Calculated properties

* Ba2CaAl2P4 (C2/m), Al on Ca's site: r2SCAN+rVV10 with HSE06 band edges transition level above valence band (+1/0) 1.00 eV, transition level below conduction band (+1/0) 0.02 eV
* Ag3H7Hf (#42): M06 computed smallest direct gap 2.938 eV
* IrSSi (#14), Vac_Ir, under the most favorable growth conditions for the defect: r2SCAN with HSE06 band edges formation energy with Fermi level at valence band top (charge +1) 2.68 eV, formation energy with Fermi level at valence band top (charge 0) 3.48 eV, formation energy with Fermi level at valence band top (charge -1) 4.61 eV, formation energy with Fermi level at valence band top (charge -2) 6.58 eV, formation energy with Fermi level at valence band top (charge -3) 8.86 eV
* PrSCl (P21/c): r2SCAN+rVV10 shifted to the HSE06 gap refractive index at 589 nm (nearly perpendicular to the bc plane) 2.12, refractive index at 589 nm (at 3° from c) 2.28, refractive index at 589 nm (along b) 2.29
* Zr4PdAu (I422): HSE06 lowest optical phonon at the zone centre (negative if imaginary) 101.3 cm⁻¹
* AlBa6BiSb (#174): vdW-DF (remark: doubtful: it includes the strain energy of another functional's geometry) energy of formation -0.74 eV/atom
* orthorhombic Bi2Se3 (#62), +0.75% strain applied along the [010] axis: GFN1-xTB (tight binding) (remark: doubtful: it relaxed to a cell whose proportions differ from the given one's by over 8%) volume 25.2 Å³/atom; vs lab value: unstrained Bi2Se3 (Pnma): volume = 28.11 Å³/atom (diffraction)
* usovite-type Ba2CaCuF14Fe2: r2SCAN+U nearest neighbours (Cu–F) 1.87 Å, nearest neighbours (Fe–F) 1.91 Å, nearest neighbours (Ca–F) 2.27 Å, nearest neighbours (Ba–F) 2.67 Å
* Hf4Nb3C7 (C2/m): r²SCAN volume 11.9 Å³/atom
* Ag2SSiTe2 (#36): r²SCAN onset of strong absorption (10 per μm) 1.706 eV, reflectance at 589 nm 29.38 %, refractive index at 589 nm 2.970, extinction coefficient at 589 nm 1.029, refractive index at 193 nm 1.847, extinction coefficient at 193 nm 1.800
* Cu2Y3Zn4 (#12): r²SCAN lattice constant a 10.43 Å, lattice constant b 4.317 Å, lattice constant c 8.324 Å, density 6.225 g/cm³, mean distance to the nearest neighbour 2.672 Å, β of the conventional cell 111.1 °
* alpha-BLi3O3, Cl_O, Wyckoff 4e, fractional coordinates (0.14, 0.17, 0.72), defect formation energy minimized over allowed chemical potentials: r2SCAN with HSE06 band edges formation energy with Fermi level at valence band top (charge +1) -1.22 eV, formation energy with Fermi level at valence band top (charge 0) 3.72 eV, formation energy with Fermi level at valence band top (charge -1) 8.24 eV
* Sr3TeS2 (P-3m1), at 300 K: r2SCAN+rVV10 frequency below which heat is carried (50%) 56 cm-1, frequency below which heat is carried (90%) 117 cm-1
* ordered PbSe0.5S0.5 (#164), 3/3 superlattice: PBEsol computed band gap 0.16 eV; vs lab value: PbSe0.5S0.5 (alloy, Fm-3m): band gap = 0.33 eV (300 K)
* CsF5PdZn (#74): r²SCAN mean Bader charge (Cs) 0.94 e, mean Bader charge (Zn) 1.53 e, mean Bader charge (Pd) 1.10 e, mean Bader charge (F) -0.71 e
* K2LiGaF6 (Fm-3m): HSE06+BSE binding energy of the lowest direct exciton 2.458 eV, energy of the lowest bright exciton 7.122 eV, refractive index at 589 nm with excitons 1.499